Calculated properties

IrGe [Pnma], at 300 K by r2SCAN (remark: metallic, and in good metals electrons carry most of the heat; the lattice part leaves out scattering by electrons, so may be too high) → electron thermal conductivity ke at room temperature (WF law) 21 W/m·K, lattice contribution to the thermal conductivity parallel to a 5.6 W/m·K, phonon thermal conductivity along b 2.7 W/m·K, κ_lat (c axis) 4.4 W/m·K
K3ZnCl5 [I4/mcm] by r²SCAN+rVV10 shifted to the HSE06 gap → long-wavelength limit of the optical refractive index n∞ 1.64, optical permittivity ε_opt 2.68, real refractive index (589 nm) 1.66, optical birefringence (λ → ∞) 0.009, refractive-index anisotropy at 589 nm 0.009, Abbe value 48
LiYTe2 [R-3m] by PET-OMAD-S (machine-learned potential) → elastic modulus C44 19.06 GPa, VRH Poisson's ratio 0.202, isotropic aggregate VP 3.346 km/s, polycrystalline transverse sound velocity 2.045 km/s, Debye temperature derived from elastic moduli 222.7 K
Sr4Zr3TiO12 [P-1], Zr monovacancy, site 1b at 0 0 0.5, in the growth that favours it most by r²SCAN with HSE06 band edges (remark: further charges may be stable) → formation energy E_f of the defect with charge +4 for a Fermi level at the top of the valence band 0.89 eV, formation energy E_f of the defect with charge 0 for a Fermi level at the top of the valence band 5.51 eV, formation energy E_f of the defect with charge -1 for a Fermi level at the top of the valence band 7.05 eV, formation energy E_f of the defect with charge -2 for a Fermi level at the top of the valence band 8.65 eV, formation energy E_f of the defect with charge -4 for a Fermi level at the top of the valence band 10.95 eV
YInSe3 [P21/m] by r²SCAN+rVV10 → effective hole mass parallel to a 0.20 m_e, hole effective mass along b 3.4 m_e
Rb2UPuS4 [P2/m] by r²SCAN+rVV10 → absolute local spin moment on U including SOC 2.32 μ_B, absolute local spin moment on Pu including SOC 4.67 μ_B, net μ_spin (SOC) 7.73 μB per formula unit
SrZnIn2Pb [I4mm] by r2SCAN → mean atomic volume 27.6 Å3/atom
orthorhombic Cu3Sn(100)/orthorhombic scandium aluminate (001) interface by r²SCAN+rVV10 (remark: this method failed a lab check: work of separation) → interfacial work of separation 0.93 J m-2
Sn3AsSe2 [I4/mmm] by r²SCAN+rVV10 → electric field gradient Vzz at As -6.39 ×10²¹ V/m², As quadrupolar asymmetry parameter ηQ 0.00, As NQCC (absolute value) 48.1 MHz, highest As NQR frequency 24.0 MHz, electric field gradient Vzz at Se -2.94 ×10²¹ V/m², Se quadrupolar asymmetry parameter ηQ 0.00
3R-YCuO2, +2.4% biaxial strain in the (10-10) plane by r2SCAN → calculated smallest valence-to-conduction band gap at the same k-point 2.999 eV
Mg2CdZn2S5 [I-4m2], +3% biaxial strain in the (001) plane by r2SCAN → strain energy per atom 7.735 meV atom⁻¹, mean biaxial stress (tension positive) 1.831 GPa
Mg15In4Ga [P4/mmm] by r2SCAN → N(EF) 0.40 per eV per atom
C7H14O6P2 [C2/c] by r²SCAN+rVV10 → C 2p electron count per atom (filled states) 3.0, C 2p-band center vs. VBM (occupied states) -4.20 eV, H 1s electron count per atom (filled states) 0.7, H 1s-band center vs. VBM (occupied states) -4.62 eV, P 3p electron count per atom (filled states) 1.3, P 3p-band center vs. VBM (occupied states) -4.72 eV
MnZrSe4 [P2/m] by r²SCAN+rVV10 → ΔEf -1.06 eV atom⁻¹
CrTiF6 [P-1] by r²SCAN+U → ⟨μ_spin(Cr)⟩ including induced moments 3 μ_B, ⟨μ_spin(Ti)⟩ including induced moments 1 μ_B
B1 aluminum nitride by r2SCAN → mean atomic volume 8.2 Å3/atom [experimental value: AlN (P63mc): volume = 10.43 Å³/atom (diffraction)]
CaMnSn [P4/nmm], on the lattice of CaRhSn by MACE-MPA-0 (machine-learned potential) → min. optical phonon freq. at Γ (imag. as negative) 49.64 1/cm
Al8P7As [R3m] by GFN1-xTB (tight binding) → mean atomic volume 21.5 Å3/atom
K3LiPb3O8 [R-3m] by r2SCAN → Li NQCC (absolute value) 0.087 MHz, highest Li NQR frequency 0.043 MHz, electric field gradient Vzz at Pb 29.6 ×10²¹ V/m², Pb quadrupolar asymmetry parameter ηQ 0.21
MnNi2As [P4/mmm] by SOGGA11 (remark: doubtful: it includes the strain energy of another functional's geometry) → ΔEf -0.23 eV atom⁻¹
Sr4Rh2TiO9 [P321] by r2SCAN → electron effective mass in the ab plane 22 m_e, electron effective mass along c 1.9 m_e
zirconium triselenide [P21/m], Sb replacing Se, site 2e at 0.61 0.25 0.83 by r²SCAN+rVV10 with HSE06 band edges → ZPL energy for hole capture by the -1 charge state 0.72 eV, Franck-Condon shift dFC for capture of a hole by a center of charge -1 0.17 eV, average phonon energy ⟨ħω⟩ for hole trapping at a defect of charge -1 22 meV, lower limit on the Huang–Rhys factor for hole capture by a center of charge -1 7.8, classical activation energy for non-radiative capture of a hole by the defect with charge -1 0.45 eV, PL peak position for radiative hole capture by the -1 charge state 0.55 eV
LiMo6Cl13 [P-1] by r²SCAN+U → elastic constant C11 18.0 GPa, elastic constant C12 3.5 GPa, elastic constant C13 6.7 GPa, elastic constant C22 12.6 GPa, elastic constant C23 5.6 GPa, elastic constant C33 23.0 GPa
Na2HPO3·5H2O [Pmn21] by r²SCAN+rVV10 and r²SCAN (remark: signs depend on the cell's orientation) → piezoelectric charge constant (d15) -1.5 pC/N, piezoelectric charge constant (d24) 8.1 pC/N, piezoelectric charge constant (d31) -1.6 pC/N, piezoelectric charge constant (d32) 0.4 pC/N, piezoelectric charge constant (d33) 4.5 pC/N